K4GaBr5 [I4]; DFT (r2SCAN); lowest optical phonon at the zone centre (negative if imaginary): 38.80 cm⁻¹
Se4O9 [R-3, rhombohedral], -3% biaxial strain parallel to (0001); MACE-MPA-0+D3(BJ) (machine-learned potential); lowest optical phonon at the zone centre (negative if imaginary): 68.76 cm⁻¹
Ba2AuAs [Fm-3m, cubic], in the Ba2AuSb lattice; DFT (r2SCAN); lowest optical phonon at the zone centre (negative if imaginary): 42.26 cm⁻¹
ordered Mg4.5Cd0.5In [P-3m1, trigonal]; DFT (r2SCAN); lowest optical phonon at the zone centre (negative if imaginary): 72.42 cm⁻¹
Zn3Hg3SeTe5 [Pmm2, orthorhombic]; DFT (r2SCAN); lowest optical phonon at the zone centre (negative if imaginary): 11.68 cm⁻¹; mean lattice thermal conductivity at 300 K: 0.897 W/(m K); mean lattice thermal conductivity at 300 K with a single isotope of each element: 0.906 W/(m K)
TaPtGe [P21/m, monoclinic]; hybrid DFT (HSE06); lowest optical phonon at the zone centre (negative if imaginary): 67.69 cm⁻¹
Li2O [Fm-3m], +2.25% shear strain between [001] and [110]; DFT (PBEsol); lowest optical phonon at the zone centre (negative if imaginary): 424.2 cm⁻¹; mean electronic relative permittivity: 2.945; long-wavelength refractive index (mean over directions): 1.716; vs observed: unstrained Li2O (Fm-3m): electronic permittivity = 2.68 (infrared reflectivity); unstrained Li2O (antifluorite (C1), Fm-3m): refractive index = 1.644 (at 589 nm)
Sc4GeO8 [C2/m]; DFT (PBEsol); lowest optical phonon at the zone centre (negative if imaginary): 102.4 cm⁻¹; mean electronic relative permittivity: 4.442; long-wavelength refractive index (mean over directions): 2.108